When BaCl2 (Pnma, 12 atoms per cell, polycrystal, 295 K, X-ray diffraction) is measured, the unit-cell volume is 352 Å³.

When Al2La (C15 (Cu2Mg type), Fd-3m, 24 atoms per cell) is measured, the unit-cell volume is 543.3 Å³.

When C2H5O2N (Pccn, 80 atoms per cell, 293 K, diffraction) is measured, the unit-cell volume is 688 Å³.

Researchers measured Zr (α, hexagonal, P63/mmc, 2 atoms per cell) and found that its unit-cell volume is 46.52 Å³.

When LiNbO3 (R3c, hexagonal axes, Z = 6, stoichiometric) is measured, the unit-cell volume is 317.9 Å³.

When VBe2 (MgZn2 type (C14), P63/mmc, Z = 4) is measured, the unit-cell volume is 119 Å³.

Researchers measured CuAs7PS7Cl (P21/c, Z = 4, 123 K, diffraction) and found that its unit-cell volume is 1696 Å³.

Researchers measured Li2W2O7 (P-1, 22 atoms per cell, diffraction) and found that its unit-cell volume is 269.7 Å³.

When AcOCl (tetragonal, P4/nmm, Z = 2) is measured, the unit-cell volume is 127.3 Å³.

Researchers measured CeMg2Si2 (P4/mmm, 5 atoms per cell, diffraction) and found that its unit-cell volume is 104.1 Å³.

When YbBe13 (NaZn13 type, Fm-3c, Z = 8) is measured, the unit-cell volume is 1073 Å³.

When NdB6 (Pm-3m, Z = 1) is measured, the unit-cell volume is 70.34 Å³.

Researchers measured Al3Ni2 (P-3m1, 5 atoms per cell) and found that its unit-cell volume is 69.14 Å³.

Researchers measured H6C3O2 (Pnma, 44 atoms per cell, 110 K, diffraction) and found that its unit-cell volume is 384.8 Å³.

Researchers measured Lu2O2Bi (ThCr2Si2 type, I4/mmm, Z = 2, polycrystal, near-ideal composition, 99.3 mol% pure, powder XRD Rietveld) and found that its unit-cell volume is 189.3 Å³.

When ZrSe2 (CdI2 type, P-3m1, 3 atoms per cell) is measured, the unit-cell volume is 75.58 Å³.